Calculated properties

| compound | symmetry | system | functional | remark | atomic volume [Å^3/atom] | lab value |
|---|---|---|---|---|---|---|
| Ag6Si2O7 | C2/m | - | MACE-MPA-0 (machine-learned potential) | - | 15.0 | volume 14.11 Å³/atom (diffraction) |
| YbIrSi | Pnma | - | r2SCAN | - | 17.4 | volume 17.10 Å³/atom (diffraction) |
| chalcopyrite ZnGeP₂ | I-42d | - | PBEsol | - | 19.7 | volume 20.05 Å³/atom (diffraction) |
| TaWIr6 | P4/mmm | - | r2SCAN+rVV10 | - | 14.6 | - |
| Ti₅MnIr₄ | P4/mmm | - | r2SCAN | - | 14.5 | - |
| KZnAlS3 | Cc | - | r2SCAN | - | 23.8 | - |
| TaB | Cmcm | - | HSEsol | - | 11.0 | volume 11.21 Å³/atom (diffraction) |
| AgCuIn2Se2S2 | P1 | - | r2SCAN+rVV10+SOC | - | 24.1 | - |
| Cu2CdPbSe2Te2 | Fmm2 | at 2 GPa | r2SCAN | - | 27.2 | - |
| Ag₂CuPSe₄ | I-4 | - | PET-MAD-S 1.6 (machine-learned potential) | - | 23.4 | - |
| Be₃₇Si₅P₂₆ | C222 | - | SCAN | - | 13.7 | - |
| NiSi2 | Fm-3m | - | rSCAN | - | 13.1 | volume 13.17 Å³/atom (diffraction) |
| Tb₂Rh₉B₆ | P6/mmm | - | r2SCAN | - | 13.5 | - |
| WSSe | P3m1 | - | GFN1-xTB (tight binding) | doubtful: it relaxed to a cell whose proportions differ from the given one's by over 8% | 17.7 | - |
| Ca₂Pt₄CuSn₃ | P-4m2 | - | r2SCAN | - | 20.8 | - |
| H6InGaN2F6 | Cm | -2% biaxial strain in the (001) plane | PET-OMat-S+D3(BJ) (machine-learned potential) | - | 9.9 | - |
| NaCaIrH₆ | F-43m | - | r2SCAN | - | 10.3 | - |
| Sc₄SnN₂S | P-6m2 | - | r2SCAN | - | 15.7 | - |
| AlAuB₄ | P6/mmm | at 12 GPa | PBEsol | - | 8.8 | - |
| Sc₃RuLiAg | I4/mmm | - | PBEsol | - | 18.2 | - |
| Li4Sc2Al2Se3S5 | P1 | - | PBEsol | - | 22.4 | - |
| Mg5FeCl12 | C2/m | - | r2SCAN+U+rVV10 | - | 22.0 | - |
| La₃Ni₄P₄ | Immm | - | r2SCAN | - | 17.3 | - |
| LaCuAgZn₃ | P-6m2 | - | r2SCAN | - | 18.1 | - |